Crystal & Symmetry & Theory & V/N [Å^3/atom] & measured \\
\hline
K3Bi2(AsO4)3 & C2/c & r2SCAN & 15.4 & volume 15.38 Å³/atom (293 K, diffraction) \\
rhombohedral ThUC$_{2}$ & R$\bar{3}$m & r2SCAN & 16.9 & - \\
rhombohedral Cs$_{2}$Ca(SeO$_{3}$)$_{2}$ & R$\bar{3}$m & r2SCAN & 19.3 & - \\
tetragonal PbVO$_{3}$ & P4mm & r²SCANh & 13.6 & volume 13.53 Å³/atom (300 K, diffraction) \\
AuPt2CoGe2 & P-6m2 & MACE-MPA-0 (machine-learned potential) & 15.2 & - \\
tetragonal Ca$_{2}$AgIn & P4/mmm & PET-MAD-S 1.6 (machine-learned potential) & 26.6 & - \\
tetragonal praseodymium tetraboride (PrB$_{4}$) & P4/mbm & r2SCAN & 11.0 & - \\
hexagonal YCuAu & P$\bar{6}$m2 & r2SCAN & 20.0 & - \\